| compound | space group | system | theory | result | observed |
|---|---|---|---|---|---|
| Sn2Si4C5Ge | Cm | B substituting for Si (site 3 of 4), 12.5% B | DFT-PBEsol | density of states within about 0.4 eV of the Fermi level 0.079 states/eV per atom | - |
| Te2 Tl1 Y1 | R-3m | - | r²SCAN+rVV10 | lowest optical vibration at Γ 46 cm⁻¹; highest vibration at Γ, without the longitudinal shift 178 cm⁻¹ | - |
| In1 Na1 O2 | R-3m | - | GLLB-SC | theoretical band gap 4.22 eV | band gap = 3.9 eV (rhombohedral delafossite, powder, diffuse reflectance spectroscopy) |
| Li1 Mn1 N1 | P4/nmm | - | r²SCAN+rVV10 | formation energy -0.57 eV/atom | - |
| Pd2 Si1 | Fm-3m | - | DFT-PBE | density of states within about 0.2 eV of the Fermi level 0.580 states/eV per atom; mean Fermi velocity 5.539 10⁵ m/s | - |
| Al1 Cs2 F6 Li1 | R-3m | - | DFT-r2SCAN | magnetic moment 0.00 μB/atom | - |
| C15 HfNi2 | - | - | DFT-PBEsol | Poisson's ratio (Hill average) 0.301; longitudinal speed of sound in a polycrystal 5.069 km/s; transverse speed of sound in a polycrystal 2.705 km/s; elastic Debye temperature 380.2 K | - |
| B1 Cr1 | Pnma | - | DFT-PBE | shear modulus 175.2 GPa; Young's modulus 440 GPa | - |